Calculated properties

At the PBEsol level, Sr2CdBi2 (Cmc2_1, orthorhombic) shows an average volume per atom of 34.1 Å^3/atom.

At the r2SCAN+U+rVV10 level, CsCaTiBr6 (C2, monoclinic) shows an average volume per atom of 38.5 Å^3/atom.

According to r2SCAN+rVV10, KNa2CeCl8 (P2/m, monoclinic) has an average volume per atom of 28.5 Å^3/atom.

According to r2SCAN, Tl2BiO5 (C2/c) (-1.5% uniaxial strain along [100]) has an average volume per atom of 15.2 Å^3/atom.

At the r2SCAN level, Sc2Ir5GaSi2 (P4/mbm, tetragonal) shows an average volume per atom of 15.1 Å^3/atom.

According to r2SCAN, CaTiF6 (C2/m) has an average volume per atom of 17.0 Å^3/atom. As measured, CaTiF6 (R-3m) has a volume of 16.99 Å³/atom (diffraction).

According to PBEsol, IrPtNi3Al5 (P4mm, tetragonal) has an average volume per atom of 12.6 Å^3/atom.

At the r2SCAN level, MoZn (I4/mmm, tetragonal) shows an average volume per atom of 14.8 Å^3/atom.

According to r2SCAN, YbBi2O4Cl (P4/mmm, tetragonal) has an average volume per atom of 16.5 Å^3/atom. Experimentally, it has a volume of 16.21 Å³/atom (diffraction).

At the MACE-MPA-0 (machine-learned potential) level, Pd2AgCu3 (P4/mmm, tetragonal) shows an average volume per atom of 14.2 Å^3/atom.

According to SG4, Rh2Pd3 (R-3m, rhombohedral) (6 GPa) has an average volume per atom of 13.8 Å^3/atom.

According to SevenNet-l3i5 (machine-learned potential), HgSe2 (Fm-3m, cubic) has an average volume per atom of 25.1 Å^3/atom.

According to MS2, BaIr2As2 (I4/mmm, tetragonal) has an average volume per atom of 21.1 Å^3/atom.

At the r2SCAN level, Na2Sn3O7 (Pnma, orthorhombic) shows an average volume per atom of 12.7 Å^3/atom.

According to r2SCAN+rVV10, KGe3As3 (Pnma, orthorhombic) has an average volume per atom of 25.3 Å^3/atom.

According to r2SCAN+rVV10, InSn2Se4 (I-42d, tetragonal) has an average volume per atom of 28.0 Å^3/atom.

At the PBEsol level, Rh3PtCu3 (R3m) shows an average volume per atom of 13.0 Å^3/atom.

At the HSEsol+SOC level, CoPSe (P213) shows an average volume per atom of 13.9 Å^3/atom.

At the PBEsol level, Y2CuTe (R3m) shows an average volume per atom of 25.7 Å^3/atom.

According to r2SCAN, B2 RhGa has an average volume per atom of 13.6 Å^3/atom. As measured, RhGa (Pm-3m) has a volume of 13.55 Å³/atom (diffraction).

At the r2SCAN+U level, Co2CrO5 (C2/c, monoclinic) shows an average volume per atom of 9.1 Å^3/atom.

At the r2SCAN level, CuTaO3 (R-3c, rhombohedral) shows an average volume per atom of 11.0 Å^3/atom.

According to PBEsol, Mo2CrSi6 (C222, orthorhombic) has an average volume per atom of 12.8 Å^3/atom.

According to PET-MAD-S 1.6 (machine-learned potential), Mo4B2SnGe (P-6m2) has an average volume per atom of 14.3 Å^3/atom.